GW (G₀W₀@r2SCAN) gives cubic double perovskite NbYBa<sub>2</sub>O<sub>6</sub> a theoretical bandgap of 4.95 eV. When it is measured, the band gap is 3.8 eV (powder, diffuse reflectance).
HSE06 hybrid DFT gives YPbF<sub>5</sub> in #15 a theoretical bandgap of 6.57 eV.
r2SCAN+rVV10 predicts that AlBa<sub>3</sub>P<sub>3</sub> in #64 has a theoretical bandgap of 0.91 eV.
r2SCAN meta-GGA gives Al<sub>2</sub>Ni<sub>6</sub>Gd<sub>3</sub> in #229 a theoretical bandgap of 0.00 eV.
r2SCAN+rVV10 predicts that I2Br in C2 (+3% uniaxial strain along [010], other dimensions held) has a theoretical bandgap of 1.40 eV.
DFT (PBEsol) predicts that CdIn2SnAs3P in Cm (Cm order with 67% unlike pairs) has a theoretical bandgap of 0.00 eV.
HSE06 hybrid DFT gives a (100) slab of Rh<sub>5</sub>Nb (about 8 Å thick, with Mo for the outermost Nb) a theoretical bandgap of 0.00 eV.
HSE06 hybrid DFT predicts that CrIn<sub>2</sub>Se<sub>4</sub> in #74 has a theoretical bandgap of 0.00 eV.
LAK predicts that HfO2 in Pca21 has a theoretical bandgap of 5.08 eV. Experimentally, HfO2 (monoclinic, P21/c) has a band gap of 5.8 eV.
HSE06 hybrid DFT gives InBPAs in #160 a theoretical bandgap of 0.00 eV.
HSE06 hybrid DFT gives C<sub>9</sub>H<sub>14</sub>Br<sub>2</sub>O<sub>2</sub> in #2 a theoretical bandgap of 6.02 eV.
r2SCAN+rVV10 predicts that Zr<sub>3</sub>InTe<sub>6</sub> in #11 has a theoretical bandgap of 0.00 eV.
HSE06 hybrid DFT gives GaAlNAs in Cc (on the lattice of GaAlNP) a theoretical bandgap of 2.10 eV.
r2SCAN+rVV10 predicts that EuICl in #62 has a theoretical bandgap of 1.08 eV.
r2SCAN+rVV10 predicts that Au<sub>2</sub>PdTe<sub>6</sub> in #162 has a theoretical bandgap of 0.00 eV.
HSE06 hybrid DFT gives YbB2O4 in Pbcn a theoretical bandgap of 2.12 eV.
r2SCAN+D4 predicts that Bi4O3Te3 in R3m has a theoretical bandgap of 0.64 eV.
HSE06 hybrid DFT predicts that (H<sub>3</sub>O)Cl·5H<sub>2</sub>O in #57 has a theoretical bandgap of 6.78 eV.
HSE06 hybrid DFT predicts that tetragonal Ge4SSeTe2 in P-4m2, #115 has a theoretical bandgap of 0.00 eV.
HSE06 hybrid DFT gives ZnLaPO in #129 a theoretical bandgap of 1.48 eV. As measured, it has a band gap of 1.5 eV (approximate).
HSE06 hybrid DFT gives AlSBr in #59 a theoretical bandgap of 2.91 eV.
HSE06 hybrid DFT predicts that Ba2SeTe in P4/mmm has a theoretical bandgap of 2.50 eV.
r2SCANh predicts that Ga4Al2P4S3 in Imm2 has a theoretical bandgap of 2.69 eV.
HSE06 hybrid DFT gives Mo3S3I in R-3 a theoretical bandgap of 0.00 eV. Experiment gives Mo3S3I (R-3) a band gap of 0 eV (a metal, no gap).
HSE06 hybrid DFT predicts that C10H11AuIN3 in P-1 has a theoretical bandgap of 3.30 eV.
vdW-DF3-opt2 gives PdAuIn2 in P4/mmm a theoretical bandgap of 0.00 eV.
r2SCAN+rVV10 predicts that (PH<sub>4</sub>)Cl·3HF in #1 has a theoretical bandgap of 6.13 eV.
HSE06 hybrid DFT gives Nb<sub>6</sub>PbCs<sub>2</sub>Cl<sub>18</sub> in #148 a theoretical bandgap of 1.58 eV.
HSE06 hybrid DFT predicts that A-site-ordered perovskite Mn<sub>4</sub>Cu<sub>3</sub>LaO<sub>12</sub> has a theoretical bandgap of 0.00 eV.
HSE06 hybrid DFT gives InBiS<sub>3</sub> in #11 a theoretical bandgap of 1.96 eV. In experiments on InBiS3 (Pnma), the band gap is 1.3 eV (film, 500 nm, optical absorption).
r2SCAN meta-GGA gives ZrHf<sub>5</sub>N<sub>5</sub> in #12 a theoretical bandgap of 0.00 eV.
WC gives Rb2LiSb in Cmcm a theoretical bandgap of 0.72 eV.